formula, space group, case, experiment, theory, remark, result
TaLi6NaO6, "R-3m, no. 166", -, -, HSE06 hybrid DFT, -, calculated least direct gap 5.50 eV; calculated band gap with spin-orbit coupling 5.50 eV; calculated least direct gap with spin-orbit coupling 5.50 eV
KTl2TiCl6, P-1, -, -, HSE06 hybrid DFT, -, calculated least direct gap 2.74 eV; calculated band gap with spin-orbit coupling 2.55 eV
KLaPo2, R-3m, -, -, HSE06 hybrid DFT, -, calculated least direct gap 2.58 eV; calculated band gap with spin-orbit coupling 1.10 eV; calculated least direct gap with spin-orbit coupling 1.93 eV
IrRbSbO6, "P312, no. 149", -, -, HSE06 hybrid DFT, -, calculated least direct gap 1.81 eV
Ta2Hg2O7, "Fd-3m, no. 227", -, -, HSE06 hybrid DFT, -, calculated least direct gap 2.68 eV
NbYSr2O6, "Fm-3m, no. 225", -, "NbYSr2O6 (P21/c): band gap = 3.9 eV (powder, diffuse reflectance)", HSE06 hybrid DFT, -, calculated least direct gap 4.53 eV; calculated band gap with spin-orbit coupling 4.50 eV
alpha-GaAsO4, "P3_121, no. 152", -, "density = 4.2 g/cm³ (hexagonal, calculated from X-ray cell)", HSE06 hybrid DFT, -, calculated least direct gap 5.54 eV; calculated band gap with spin-orbit coupling 5.44 eV; density 4.03 g/cm³; energy above competing phases -87 meV/atom
Ba2OS, Pmn21, -, -, HSE06 hybrid DFT, -, calculated least direct gap 3.26 eV; calculated band gap with spin-orbit coupling 3.24 eV
ZrHf3O8, "P-1, no. 2", -, -, HSE06 hybrid DFT, -, calculated least direct gap 5.58 eV; calculated band gap with spin-orbit coupling 5.51 eV
TbLiS2, "R-3m, no. 166", -, -, HSE06 hybrid DFT, 4f levels left out, calculated least direct gap 3.87 eV
CaPO3, "P2_1/c, no. 14", -, -, HSE06 hybrid DFT, -, calculated least direct gap 7.04 eV; calculated band gap with spin-orbit coupling 6.96 eV
RbBe2(BO3)F2, R32, -, optical gap = 8.18 eV (UV absorption edge), r2SCAN meta-GGA, -, calculated least direct gap 6.77 eV
LiK2Si4As5Te2, "Cmc2_1, no. 36", -, -, DFT-LDA, -, calculated least direct gap 1.55 eV
InF2, "C2/c, no. 15", -, -, GW (G0W0@r2SCAN), -, calculated least direct gap 3.46 eV; quasiparticle weight at valence top 0.80; quasiparticle weight at conduction bottom 0.83; calculated band gap with spin-orbit coupling 3.46 eV; calculated least direct gap with spin-orbit coupling 3.46 eV
C12H17ClN4O, "P-1, no. 2", -, -, r2SCAN+rVV10, -, calculated least direct gap 3.19 eV
Ir2BaF12, "P-1, no. 2", -, -, HSE06 hybrid DFT, -, calculated least direct gap 2.06 eV
NaSc(SeO3)2, Pnma, on the r2SCAN structure, "optical gap = 5.5 eV (298 K, UV-vis diffuse reflectance)", G0W0@HSE06, -, calculated least direct gap 7.04 eV
Ta7LaO19, "P-6c2, no. 188", -, -, r2SCAN meta-GGA, -, calculated least direct gap 3.68 eV
Y3AsS6, "Cmc2_1, no. 36", -, -, r2SCAN meta-GGA, -, calculated least direct gap 1.99 eV
ReRbCsS4, "P2_1/m, no. 11", -, -, HSE06 hybrid DFT, -, calculated least direct gap 0.73 eV
Ba3B2N4, "P2_12_12_1, no. 19", -, -, HSE06 hybrid DFT, -, calculated least direct gap 3.75 eV
GaInBaS4, "I-4, no. 82", -, -, HSE06 hybrid DFT, -, calculated least direct gap 3.38 eV; density 3.88 g/cm³; energy above competing phases 53 meV/atom
Pm2O5C, "Cmcm, no. 63", -, -, HSE06 hybrid DFT, 4f levels left out, calculated least direct gap 5.63 eV
PaGaKCl6, "P-31c, no. 163", -, -, r2SCAN+rVV10, -, calculated least direct gap 1.36 eV; calculated band gap with spin-orbit coupling 1.08 eV
C14H24Ag2F4O4S4, P-1, -, -, HSE06 hybrid DFT, -, calculated least direct gap 4.94 eV; calculated band gap with spin-orbit coupling 4.84 eV
defect chalcopyrite In2HgSe4, -, on the r2SCAN+rVV10 structure, band gap = 1.58 eV (experimental column of Table 2), LC-ωPBE, -, calculated least direct gap 5.78 eV
NbAgCs2Se4, "Fddd, no. 70", -, -, HSE06 hybrid DFT, -, calculated least direct gap 2.80 eV; calculated band gap with spin-orbit coupling 2.65 eV
Ba2SrSb2, P-3m1, -, -, HSE06 hybrid DFT, -, calculated least direct gap 1.10 eV; calculated band gap with spin-orbit coupling 0.71 eV; calculated least direct gap with spin-orbit coupling 1.08 eV
ZnPb2O2I2, "C2/m, no. 12", -, -, HSE06 hybrid DFT, -, calculated least direct gap 3.23 eV; calculated band gap with spin-orbit coupling 2.77 eV; calculated least direct gap with spin-orbit coupling 2.80 eV
dolomite CaMgC2O6, "R-3, no. 148", -, density = 2.9 g/cm³ (dolomite), HSE06 hybrid DFT, -, calculated least direct gap 7.73 eV; density 2.85 g/cm³; energy above competing phases -4 meV/atom
Np3CsO9, "P6/mmm, no. 191", -, -, HSE06 hybrid DFT, -, calculated least direct gap 2.44 eV
AuK3Rb2P2, "P6_3/mmc, no. 194", -, -, r2SCAN+rVV10, -, calculated least direct gap 0.74 eV; calculated band gap with spin-orbit coupling 0.61 eV